## domeykite (Cu3As)
r2SCAN meta-GGA results
computed band gap: 0.00 eV

## orthorhombic Np2PdBaS4 (Cmcm, #63)
r2SCAN meta-GGA results
field gradient Vzz (Ba): 6.21 ×10²¹ V/m²
field gradient's asymmetry (Ba): 0.27
quadrupole coupling size (Ba): 35.5 MHz
highest NQR line (Ba): 17.9 MHz

## rhombohedral AlGaZn3Se6 (R3, #146)
r2SCAN meta-GGA results
powder d: 13.4 pm/V
largest d with pump and harmonic polarised alike: 30.9 pm/V
Miller ratio: 0.100 pm/V

## wurtz-stannite HgCu2SiSe4
HSE06 with spin-orbit coupling where it matters, averaged at 300 K, over all directions results
mean hole mass in HSE06: 0.74 mₑ

## monoclinic W2LuLiO8 (P2/c, #13)
r2SCAN meta-GGA results
mean on site force constant (Li): 38 N/m
mean on site force constant (Lu): 220 N/m
mean on site force constant (W): 806 N/m
mean on site force constant (O): 265 N/m

## monoclinic Hg2SO4 (P2/c, #13), electrons
HSE06 + spin-orbit coupling results
Seebeck coefficient at 300 K (doping 1e+18 per cm³): -391 μV/K
Seebeck coefficient at 300 K (doping 1e+19 per cm³): -200 μV/K
Seebeck coefficient at 300 K (doping 1e+20 per cm³): -62 μV/K

## Ba3Bi2TeO9 (P-3c1)
HSE06, corrected for spin-orbit coupling results
energy of formation: -1.84 eV per atom

## cubic Y4ON3 (Pm-3m, #221)
r2SCAN meta-GGA results
absorption of a small sphere in water (400 to 700 nm): 6.2 μm²/μm³
absorption of a small sphere in water (700 to 1350 nm): 38 μm²/μm³

## cubic Laves phase Ir2Y
r2SCAN meta-GGA results
energy of formation: -0.87 eV per atom
expt.: formation enthalpy -178.2 kJ/mol (powder, direct synthesis calorimetry at 1473 K)

## monoclinic CaH2P2O7 (C2/c, #15), S_{O}, at (0, 0.53, 0.25), Wyckoff 4e, for the growth condition that minimizes the defect's E_f
r2SCAN with HSE06 band edges results
remark: further charges may be stable
formation energy with Fermi level at valence band top (charge +2): -0.23 eV
formation energy with Fermi level at valence band top (charge +1): 0.20 eV
formation energy with Fermi level at valence band top (charge 0): 1.50 eV

## MnRh5Zn6 (Immm)
r2SCAN meta-GGA results
energy of formation: -0.45 eV per atom

## orthorhombic BiAuNa2 (Cmcm, #63)
DFT (PBEsol) results
shear modulus (Hill average): 13.30 GPa
Young's modulus (Hill average): 34.19 GPa
Poisson's ratio (Hill average): 0.285
longitudinal speed of sound in a polycrystal: 2.483 km/s
transverse speed of sound in a polycrystal: 1.361 km/s